When hexagonal SnNaP (P63mc) is calculated with DFT-PBE, the energy of formation is -0.3 eV/atom.
We ran DFT-PBEsol on hexagonal Laves phase Ir3Mg2Si and found that its volume is 15 Å³/atom.
In the lab, MgSO4 (Cmcm) shows a density of 2.93 g/cm³. In the lab, MgSO4 (phase not stated) shows a cohesive energy of 2708.1 kJ/mol (298 K). We ran DFT-r2SCAN on tetragonal magnesium sulphate (I-4) and found that its density is 1.95 g/cm³ and its cohesive energy is 4.73 eV/atom.
In the lab, Zr2Al3C4 (P63mc) shows a density of 4.73 g/cm³ (ceramic). We ran DFT-r2SCAN on Zr2Al3C4 (P63/mmc) and found that its density is 4.79 g/cm³, its cohesive energy is 6.45 eV/atom and its states at Fermi level is 0.102 per eV per atom.
As measured, AlLiSi2O6 (α-spodumene, C2/c) has a density of 3.2 g/cm³. We ran DFT-r2SCAN on orthorhombic AlLiSi2O6 (P21212) and found that its density is 2.42 g/cm³, its energy above competing phases is 8 meV/atom and its cohesive energy is 6.18 eV/atom.
When Pt5Sr (P6/mmm) is measured, the volume is 18.35 Å³/atom (diffraction). When CaCu5-type Pt5Sr is calculated with DFT-PBE, the volume is 19 Å³/atom.
We ran DFT-PBE on Hf2NbTaTiC5 (Imm2) and found that its computed band gap is 0.0 eV.
We ran DFT-HSE06 on a neutral silicon-on-nitrogen antisite defect (next to 3 Si) in hexagonal Ge3Si3N8 (P-6) (periodic cell with 28 atoms) (remark: doubtful: a missing or small moment may come from starting with too little spin, or none) and found that its computed gap between filled and empty levels is 0.000 eV.
We ran PET-OMAD-S (machine-learned potential) on MgZnSe2 (P3m1) and found that its energy of formation is -0.9 eV/atom.
We ran DFT-r2SCAN on tetragonal Ta3Sn2KO10 (P4/mmm) and found that its net moment is 0.0 μB/atom.
When orthorhombic Bi2MgSrCs2 (Pccm) is calculated with DFT-PBE, the density is 4.85 g/cm³, the energy above competing phases is 16 meV/atom and the cohesive energy is 2.19 eV/atom.
When tetragonal tungsten triselenide (P4/ncc) (-1.5% (001) biaxial strain, out-of-plane dimension fixed) is calculated with optB88-vdW, the hole mass (harmonic mean over directions) is 5.089 m_e, the energy relative to the unstrained cell is 6.334 meV/atom and the mean in-plane stress, positive in tension is -2.343 GPa.